Calculated properties

crystal; symmetry; theory; result; lab value
anti-K2NiF4-type Ba4Sb2O; -; r²SCAN+rVV10; "mh (∥ ab) 0.26 m₀; effective hole mass along the crystallographic c axis 4.5 m₀"; -
BaBiO(AsO4); P-1, triclinic; r2SCAN meta-GGA; "hole effective mass at 14° from [01−1] 1.5 m₀; hole effective mass at 2° from [011] 2.1 m₀; hole effective mass at 14° from the normal to the bc plane 8.2 m₀"; -
Dy2W3O12; C2/c; r2SCAN meta-GGA; "hole effective mass at 8 degrees from the crystallographic c direction 3.4 m₀; b-axis hole effective mass 4.1 m₀; hole effective mass at 8° from the normal to the bc plane 11 m₀"; -
Bi3SbSe3; P21/m, monoclinic; r²SCAN+rVV10; "b-axis hole effective mass 0.14 m₀; effective hole mass along the crystallographic c axis 0.24 m₀; hole effective mass perpendicular to the bc plane 0.31 m₀"; -
Li3SrP2; C2/m, monoclinic; r2SCAN meta-GGA; "b-axis hole effective mass 0.28 m₀; hole effective mass perpendicular to the ab plane 0.86 m₀; effective mass of holes in the a direction 2.3 m₀"; -
FrCu(SO4)2; P-1, triclinic; r2SCAN meta-GGA; "mh* (3° from b) 4.8 m₀; hole effective mass at 5° from the normal to the bc plane 11 m₀"; -
hafnium tungstate (HfW2O8); P-3m1, trigonal; r²SCAN+rVV10; "mh (∥ ab) 3.7 m₀; effective hole mass along the crystallographic c axis 5.4 m₀"; -
C11H10CdN2O5; P-1, triclinic; r²SCAN+rVV10; "hole effective mass at 16 degrees from the crystallographic c direction 4.7 m₀; hole effective mass at 17° from the normal to the ac plane 18 m₀"; -
K2Pt(OH)6; P-3; r²SCAN+rVV10; "mh (∥ ab) 13 m₀; effective hole mass along the crystallographic c axis 2.0 m₀"; -
C12H11BrO2; P21, monoclinic; r²SCAN+rVV10; "b-axis hole effective mass 2.1 m₀; hole effective mass at 26° from [101] 14 m₀"; -
Mn2WO5; C2/c, monoclinic; r²SCAN+U; "hole effective mass at 12° from [101] 2.1 m₀; hole effective mass at 12° from [10−1] 2.9 m₀; b-axis hole effective mass 4.1 m₀"; -
PuSeF; P21/m, monoclinic; r2SCAN meta-GGA; "effective mass of holes in the a direction 0.55 m₀; b-axis hole effective mass 0.65 m₀"; -
Rb2NpF7; C2/c, monoclinic; r2SCAN meta-GGA; hole effective mass at 2 degrees from the crystallographic c direction 25 m₀; -
MnHfF6; R-3, rhombohedral; r²SCAN+U; mh (∥ ab) 39 m₀; -
CsRb2K3Cl6; C2/m; r²SCAN+rVV10; "hole effective mass at 16 degrees from the crystallographic c direction 4.0 m₀; b-axis hole effective mass 4.9 m₀; hole effective mass at 16° from the normal to the bc plane 5.5 m₀"; -
Ge2N3H; Cmc21, orthorhombic; r2SCAN meta-GGA; "effective hole mass along the crystallographic c axis 1.7 m₀; b-axis hole effective mass 1.9 m₀; effective mass of holes in the a direction 1.9 m₀"; -
scandium phosphate (ScPO4); Cmcm, orthorhombic; r2SCAN meta-GGA; "effective mass of holes in the a direction 1.1 m₀; b-axis hole effective mass 2.0 m₀; effective hole mass along the crystallographic c axis 45 m₀"; -
RhSbO4; Imma; r2SCAN meta-GGA; "effective mass of holes in the a direction 1.9 m₀; b-axis hole effective mass 8.1 m₀; effective hole mass along the crystallographic c axis 36 m₀"; -
Rb2Sn3Cl8; C2/m; r²SCAN+rVV10; "b-axis hole effective mass 2.5 m₀; hole effective mass at 9° from the normal to the ab plane 17 m₀"; -
AgCuCdSiSe4; I-4, tetragonal; r2SCAN meta-GGA; "mh (∥ ab) 0.90 m₀; effective hole mass along the crystallographic c axis 0.86 m₀"; -
zinc sulfide (ZnS); P3m1, trigonal; r2SCAN meta-GGA; "mh (∥ ab) 1.0 m₀; effective hole mass along the crystallographic c axis 2.1 m₀"; "ZnS (P63mc): hole mass 1.4 m_e (along c, top); ZnS (hexagonal): hole mass 0.49 m_e (in the basal plane, heavy hole)"
Ba6Sb3As; P21/c, monoclinic; r²SCAN+rVV10; "b-axis hole effective mass 2.7 m₀; hole mass 4° off the a-axis 3.5 m₀; hole effective mass at 4° from the normal to the ab plane 5.3 m₀"; -
C9H16N2O3; P-1, triclinic; r²SCAN+rVV10; "hole effective mass at 8° from [11−1] 3.4 m₀; hole effective mass at 17° from [1−10] 34 m₀"; -
Tl2U3TiO12; R-3m, rhombohedral; r2SCAN meta-GGA; "mh (∥ ab) 5.8 m₀; effective hole mass along the crystallographic c axis 1.4 m₀"; -